Calculations on MgZn2S3 (I-4m2) (at 3 GPa) with r²SCAN yield a change in cell volume of -3.686 %.
Calculations on monoclinic Ga2Mg3La2 (C2/m) with r²SCAN yield a reflectance (λ = 450 nm) of 59 %, a reflectance (λ = 550 nm) of 62 %, a reflectance (λ = 633 nm) of 60 % and a reflectance (λ = 650 nm) of 60 %.
With r²SCAN+rVV10, we obtain for monoclinic Ba3As4O (P21/c) a K/μ of 2.03, a longitudinal sound velocity vL of 3.24 km/s, a transverse sound velocity of 1.77 km/s, an average acoustic velocity of 1.97 km/s, a Debye temperature (ΘD) of 193 K and a minimum lattice thermal conductivity κ_min of 0.41 W/m-K.
With r²SCAN+rVV10, we obtain for scandium antimonide (100) (Fm-3m)/neodymium diselenide (100) (P21/c) a shortest distance across the interface of 2.69 Å and an interface dipole (ID) of -0.61 eV.
With GGA-PBEsol, we obtain for tetragonal ZnIr5Nb4(101) surface (P4/mmm) (t_film = 8.5 Å) a specific surface energy of 2.99 J m⁻².
With HSE, we obtain for monoclinic FeTlNa2O4 (P2/m) a calculated bandgap of 2.64 eV.
Calculations on ScIrH3 (Cmcm) with r²SCAN yield a volumetric mass density of 9.02 g/cm³, a decomposition energy ΔEd (compound minus competing phases) of -150 meV per atom, a cohesion energy of 4.28 eV atom⁻¹ and a density of states at the Fermi level of 0.10 per eV per atom.
With Boltzmann equation in r²SCAN+rVV10, we obtain for rhombohedral ZnMgSe2 (R3m) (temperature: 300) a r2SCAN BTE lattice thermal conductivity at room temperature, averaged over x, y and z of 12.11 W/m-K, a vdW-corrected r2SCAN phonon thermal conductivity κph in the direction of poorest heat conduction at room temperature of 10.22 W/m-K, a maximum-to-minimum directional phonon thermal conductivity ratio at room temperature from vdW-corrected r²SCAN of 1.3 and a mean fractional phonon linewidth ⟨Γ/ω⟩ at room temperature from vdW-corrected r²SCAN of 0.9 %.
Calculations on monoclinic C7H14ClNO2 (P21/m) with HSE yield a calculated direct band gap of 6.69 eV and a calculated band gap with SOC of 6.69 eV.
Calculations on Ba2ZnS3 (Pnma) (+0.8% biaxial strain in the (001) plane) with HISS yield a calculated bandgap of 3.28 eV. In experiments on unstrained Ba2ZnS3 (Pnma), the band gap is 3.18 eV (powder, optical absorption spectrum).
Calculations on tetragonal Ni2CaSi2(103) surface (I4/mmm) (spin-restricted) with r²SCAN yield a specific surface energy of 1.28 J m⁻².
With r²SCAN, we obtain for monoclinic InPd2Y4Ge4 (C2/m) a G of 55.2 GPa, an E-modulus of 139 GPa, a Poisson ratio (ν) of 0.26, a volumetric mass density of 7.06 g/cm³, a hydrostatic bulk modulus of 95.1 GPa and a universal anisotropy index (5G_V/GR + KV/KR − 6) of 0.45.